Computed values

compound; symmetry; case; expt.; method; remark; result
YbAgBi; P63mc; holes; -; r2SCAN with spin–orbit coupling; The undoped crystal's own electrons and holes change the coefficient by 10 μV/K or more up to 10²¹ per cm³ at 300 K, up to 10²¹ at 600 K and up to 10²¹ at 900 K, and the second set's often at heavier doping and lower temperature too. Those values, of which some even have their sign reversed, hang on the overlap, and on giving electrons and holes the same relaxation time. r2SCAN can close a real gap; "S (900 K, doping 1e+18 cm⁻³) -83 uV/K; S (900 K, doping 1e+19 cm⁻³) -83 uV/K; S (900 K, doping 1e+20 cm⁻³) -83 uV/K; S (900 K, doping 1e+21 cm⁻³) -89 uV/K"
monoclinic CoGe(001) deposited on tetragonal InGaSb2(112) [zincblende (110)]; -; -; -; r2SCAN+rVV10 with HSE06 band edges; this method failed a lab check: a barrier's change between two metals on one substrate; "n-SBH 0.317 eV; p-SBH -0.204 eV"
rhombohedral lanthanum ferrite; No. 167; -; -; HSE06; doubtful; computed band gap 1.93 eV
ordered Ga0.75Al0.25P0.25As0.75; No. 25; +3% biaxial strain in the (001) plane; -; r2SCAN; -; lowest Γ-point phonon frequency excluding acoustic modes (imaginary reported as negative) 74.71 cm⁻¹
Sc4GeTe3; No. 65; -; -; r2SCAN; -; "λep 0.27; relative contribution of the three lowest phonon branches to λ 14 %; SC transition temperature (Tc) 0.00 K; Tc (anisotropic) 0.00 K; phonon-enhanced Sommerfeld coefficient 12 mJ/(K² mol of formula units); total DOS at the Fermi level (both spins) 0.51 per eV per atom"
PtZn2O4; No. 65; -; -; LDA; doubtful: it includes the strain energy of another functional's geometry; formation energy per atom -1.25 eV per atom
hexagonal GaN(10-10) covered by hexagonal Mg(10-10); -; -; -; r2SCAN+rVV10; this method failed a lab check: work of separation; work of separation W_sep 2.20 J m⁻²
MoZrN2; No. 194; -; -; r2SCAN; -; "density 8.13 g/cm³; energy above the convex hull of competing phases 263 meV atom⁻¹; cohesive energy per atom 6.24 eV per atom; DOS at the Fermi level 0.23 per eV per atom"
ZrN; Fm-3m; In migration by the vacancy mechanism, rock-salt, on Zr's site, paired with a vacancy of Zr; -; r2SCAN; -; "E_mig for 3D diffusion 4.37 eV; highest transition state energy for dopant hopping 1.74 eV"
Bi3AsS6; P21/m; -; -; r2SCAN+rVV10; -; "minimum arsenic–sulfur bond distance d_min 2.25 Å; minimum bismuth–sulfur bond distance d_min 2.61 Å"
FeBa2F6; No. 139; spins alternating (101) planes; -; HSE06; -; magnetic moment per atom 0.00 μB/atom
In12CoLa4; No. 229; -; -; r2SCAN; -; electronic DOS at the Fermi energy 0.41 per eV per atom
PbRhIrTi; No. 119; -; -; HSE12; -; lowest Γ-point phonon frequency excluding acoustic modes (imaginary reported as negative) 122.4 cm⁻¹
ZrGd2O5; No. 62; -; -; Meep, on r2SCAN with the gap of HSE06; -; "extinction ratio of the wire-grid polariser at a wavelength of 248 nm 0.2 dB; 248 nm transmittance as a wire-grid polarizer 100 %"
Ru2GeSb; Pmc21; -; -; r2SCAN; -; mean atomic volume 16.6 A^3/atom
V2O3F; No. 63; -; -; r2SCAN+U shifted to the HSE06 gap; -; "long-wavelength refractive index 2.29; high-frequency dielectric constant ε∞ 5.23; 589 nm refractive index 2.47; optical anisotropy Δn in the long-wavelength limit 0.110; double refraction for 589 nm light 0.140; E_onset (direct absorption, α = 1/μm) 2.71 eV"
Ru6NiTa5; No. 71; -; -; r2SCAN; -; bulk modulus K 259 GPa
SnCo2Sc; No. 123; P4/mmm order with 67% unlike pairs; SnCo2Sc (Fm-3m): ordered moment 0.55 μB (for Co, magnetization at 5 K); HSE12s; -; "density of states within about 0.4 eV of the Fermi energy 0.375 states/eV per atom; spin polarization around the Fermi energy -14.92 %; largest on-site spin moment 1.594 μB"
Cs2TeBr4I2; I4/mmm; -; Cs2TeBr4I2 (alloy, Fm-3m): optical gap 1.73 eV (300 K, UV-visible absorption onset); HISS; -; computed band gap 2.36 eV
Ca2PO3N; Pnma; neutral N vacancy, N-rich; -; r2SCAN; -; formation energy 4.07 eV
Rb2PoS3; No. 14; -; -; r2SCAN+rVV10; -; "E_hull 0.0 meV atom⁻¹; cohesive energy per atom 3.07 eV per atom; density 3.85 g/cm³; ΔHf (incl. SOC) -0.794 eV per atom"
CsRb2CaCl5; Immm; -; -; r2SCAN+rVV10; -; formation energy per atom -2.48 eV per atom
zinc-blende ZnS; F-43m; Al on Zn's site next to Cl on S's site; -; HSE06; Al_Zn–Cl_S(+2) is lower with its parts further apart; "metastable trap level Et − Ev (2+/+) 2.81 eV; metastable trap depth Ec − Et (2+/+) 0.57 eV"
Pb2CaTe3; No. 139; -; -; SevenNet-l3i5 (machine-learned potential); -; "elastic tensor component C44 11.11 GPa; VRH Poisson's ratio 0.263; polycrystalline longitudinal elastic wave velocity vl 2.991 km s⁻¹; polycrystalline shear wave velocity 1.697 km s⁻¹; ΘD (elastic) 172.0 K"
Sn2AgCa8; No. 12; -; -; r2SCAN; -; "number of 4d electrons per silver atom in filled states 9.9; EF-referenced center of mass of the occupied Ag 4d partial DOS -4.96 eV; number of 5s electrons per tin atom in filled states 1.7; EF-referenced center of mass of the occupied Sn 5s partial DOS -7.48 eV; number of 5p electrons per tin atom in filled states 4.5; EF-referenced center of mass of the occupied Sn 5p partial DOS -2.03 eV"
CdRbSbBr3Cl3; No. 1; -; -; PBEsol; doubtful; conduction-band effective mass 1.06 m0
GaIr2Li4Si; No. 115; -; -; r2SCAN; -; "real part ε1 of the complex permittivity for 633 nm light -9.5; imaginary permittivity ε″ at 633 nm 15"
orthorhombic terbium manganite; -; -; electronic permittivity 5.73 (orthorhombic distorted perovskite, single crystal, along c, infrared reflectivity); r2SCAN+U shifted to the HSE06 gap; -; "long-wavelength refractive index 2.24; high-frequency dielectric constant ε∞ 5.02; 589 nm refractive index 2.39; optical anisotropy Δn in the long-wavelength limit 0.127; double refraction for 589 nm light 0.213; E_onset (direct absorption, α = 1/μm) 2.67 eV"
NbZrS3Te; No. 156; -; -; r2SCAN+rVV10; -; lowest Γ-point phonon frequency excluding acoustic modes (imaginary reported as negative) 21.30 cm⁻¹
Al2Ga3Zn; No. 2; -; -; r2SCAN; -; "elastic stiffness C44 10.0 GPa; elastic stiffness C55 6.4 GPa; elastic stiffness C66 34.3 GPa; elastic stiffness C14 4.8 GPa; elastic stiffness C15 -0.1 GPa; elastic stiffness C16 0.6 GPa"
yttrium oxytelluride (Y2O2Te); No. 164; -; -; r2SCAN; -; bulk modulus K 104 GPa
ordered Mg0.25Cd0.75Po; No. 215; -; -; revM11; -; computed Eg (direct) 3.945 eV